DFT results

According to a Pourbaix diagram (r2SCAN, with tabulated energies of ions and oxides), the hafnium zirconium oxide HfZr$_2$O in C2/c, monoclinic (pH: 7) has a driving force to decompose in water at pH 7 and 1.23 V of 6.75 eV per atom, a share of its atoms other than O and H that dissolve or leave as gas at pH 7 and 1.23 V of 0.00 % and a volume of the solids with oxygen that it turns into at pH 7 and 1.23 V, over its own of 1.5.
At the r2SCAN + spin-orbit coupling level, CB electrons in α-AgAlO$_2$ shows a highest power factor over relaxation time (300 K) of 4.2 ×10¹⁰ W/(m K² s), a highest power factor over relaxation time (600 K) of 12 ×10¹⁰ W/(m K² s) and a highest power factor over relaxation time (900 K) of 22 ×10¹⁰ W/(m K² s).
According to r²SCAN, a crystalline HfZrN$_2$ gate electrode on a-Al$_2$O$_3$, interfacial oxygen 2 nm⁻² (remark: a learned potential made the glass; this method failed its lab check) has an effective work function of 3.752 eV.
At the r2SCAN+U level, CeCmV$_2$O$_8$ in I$\bar{4}$m2, tetragonal shows a nearest neighbours (V–O) of 1.71 Å, a nearest neighbours (Cm–O) of 2.40 Å and a nearest neighbours (Ce–O) of 2.42 Å.
According to r2SCAN with HSE06 band edges, a V$_{\mathrm{O}}$ center in barium niobium oxide BaNb$_2$O$_6$ in C222$_1$, orthorhombic (8c site (-0.0, 0.16, 0.61), most favorable growth conditions for this defect) (remark: further charges may be stable; The perfect crystal gains by a distortion that a defect or a carrier set off in another calculation, so it is probably unstable at 0 K, and these numbers are for the undistorted form) has a formation energy with Fermi level at valence band top (charge +2) of -6.89 eV and a formation energy with Fermi level at valence band top (charge +1) of -2.93 eV.
According to r²SCAN, La$_3$IrZn$_3$ intermetallic in C2/m, monoclinic has a resistivity times mean free path along worst axis of 31.1 ×10⁻¹⁶ Ω m².
According to r²SCAN, MoCrRh$_4$ intermetallic in Amm2, orthorhombic (remark: metallic, and in good metals electrons carry most of the heat) has a bulk over shear modulus of 2.05, a longitudinal sound speed of 6.06 km/s, a transverse sound speed of 3.29 km/s, a mean sound speed of 3.67 km/s, a Debye temperature of 455 K and a minimum lattice thermal conductivity of 1.2 W/(m K).
At the PBEsol level, CoNiBe$_2$ intermetallic in Fm$\bar{3}$m, cubic shows a net magnetic moment of 0.0 μB per atom.
At the r2SCAN shifted to the HSE06 gap level, the calcium indium aluminum fluoride Ca$_2$InAlF$_8$ in P2/m, monoclinic shows a refractive index at 589 nm (at 12° from c) of 1.60, a refractive index at 589 nm (along b) of 1.62 and a refractive index at 589 nm (at 13° from a) of 1.73.
At the HSE06+BSE level, Ca2Ta2O7 in C2/m shows a binding energy of the lowest direct exciton of 1.647 eV, an energy of the lowest bright exciton of 4.860 eV and a refractive index at 589 nm with excitons of 1.922.
At the r²SCAN level, the potassium thallium silver fluoride KTl$_2$AgF$_8$ in Pmmm, orthorhombic shows a field gradient Vzz (Ag) of -4.32 ×10²¹ V/m² and a field gradient's asymmetry (Ag) of 0.04.
At the r²SCAN level, LuYO$_2$(O$_2$) in Cm, monoclinic shows an elastic constant (C46) of 9.1 GPa.
According to strained cells' stresses (r2SCAN+rVV10), Bi$_2$OSe$_2$ in P4/nmm, tetragonal (temperature: 300, carriers: electrons, doping: 19) has a longitudinal modulus, as AMSET was given it of 98 GPa.
At the r2SCAN+rVV10 with HSE06 band edges level, Mn on Zn's site in ZnBeTe2 in Pmn21 shows a transition level above valence band (0/-1) of 2.52 eV and a transition level below conduction band (0/-1) of 0.10 eV.
At the r²SCAN level, the sodium lanthanum gallium sulfide NaLa$_2$GaS$_5$ in Cmc2$_1$, orthorhombic shows a volume of 23 Å³ per atom.
According to r²SCAN, the hafnium niobium cobalt silicide HfNbCoSi$_2$ in C2/m, monoclinic has a states at the Fermi level per eV per atom of its element (Hf 5d) of 0.52, a states at the Fermi level per eV per atom of its element (Nb 4d) of 0.88, a states at the Fermi level per eV per atom of its element (Co 3d) of 0.65 and a states at the Fermi level per eV per atom of its element (Si 3p) of 0.089.
At the r²SCAN level, the neodymium cobalt antimonide NdCoSb$_3$ in Pbcm, orthorhombic shows a states at the Fermi level of 0.43 per eV per atom.
According to r2SCAN+rVV10, the barium silver zinc phosphide Ba$_3$Ag$_2$Zn$_2$P$_4$ in P$\bar{3}$m1, trigonal has a rms displacement at 298 K (Ba, c) of 0.094 Å, a rms displacement at 298 K (Ba, perpendicular to c) of 0.093 Å, a rms displacement at 298 K (Ag, c) of 0.104 Å, a rms displacement at 298 K (Ag, perpendicular to c) of 0.093 Å, a rms displacement at 298 K (Zn, c) of 0.098 Å and a rms displacement at 298 K (Zn, perpendicular to c) of 0.122 Å.
At the HSE06 level, C$_{14}$H$_{12}$CdN$_4$OS$_2$ in C2/c, monoclinic shows a calculated band gap of 4.1 eV.
At the r2SCAN+rVV10 level, OsLa6CaI12 in R-3 shows a mean Bader charge (Ca) of 1.51 e, a mean Bader charge (La) of 1.58 e, a mean Bader charge (Os) of -2.58 e and a mean Bader charge (I) of -0.70 e.
According to HSE06, HfSi$_3$CGe$_3$ in Pmm2, orthorhombic has a formation energy of 0.1 eV per atom.
At the r²SCAN level, La$_4$IrIn intermetallic in C2/c, monoclinic shows a field gradient Vzz (In) of 7.23 ×10²¹ V/m², a field gradient's asymmetry (In) of 0.98, a quadrupole coupling size (In) of 135 MHz and a highest NQR line (In) of 20.6 MHz.
According to r2SCAN+rVV10, the yttrium platinum titanium telluride YPtTiTe$_5$ in P1, triclinic has a density of 6.83 g/cm³, an energy above competing phases of 94 meV/atom, a cohesive energy of 4.37 eV/atom and a states at Fermi level of 0.34 per eV per atom.
According to r²SCAN, Sc$_5$ZrPt$_4$ intermetallic in P4/mmm, tetragonal has a bulk modulus of 119 GPa.
According to r²SCAN, Cu$_2$Au$_5$Zn intermetallic in I4/mmm, tetragonal has a states at the Fermi level of 0.29 per eV per atom.
According to r²SCAN, HfZr2Ni4Sb4 in I-42m has an energy above hull of 1 meV/atom, a cohesive energy of 4.94 eV/atom, a density of 8.17 g/cm³ and a formation energy with spin-orbit coupling of -0.708 eV/atom.
At the r2SCAN+SOC level, InGaNBi in Pmn2$_1$, orthorhombic shows a formation energy of 0.1 eV per atom.
At the r2SCAN shifted to the HSE06 gap level, RbLaPtO3 in C2/m shows a calculated onset above band gap of 1.35 eV, an onset of direct absorption at 10 per μm of 3.93 eV, a direct absorption at 589 nm of 0.00 per μm and an efficiency of an ideal solar cell 0.5 μm thick by direct absorption of 1.2 %.
At the r²SCAN level, Pd$_8$BBi$_2$ in C2/m, monoclinic shows a states at the Fermi level of 0.38 per eV per atom.
According to r2SCAN+U, ZnNiMn2O6 in R3 has a volume of 10 Å³ per atom.
According to HSE06, the thallium barium manganese fluoride Tl$_3$BaMn$_2$F$_9$ in P$\bar{3}$m1, trigonal has a sizes of the largest moments within atomic spheres (Mn) of 4.20 μB.
According to r²SCAN, Co$_2$TaIn intermetallic in Fm$\bar{3}$m, cubic has a magnetisation of 0.41 T and a spin polarisation at Fermi level of 99 %.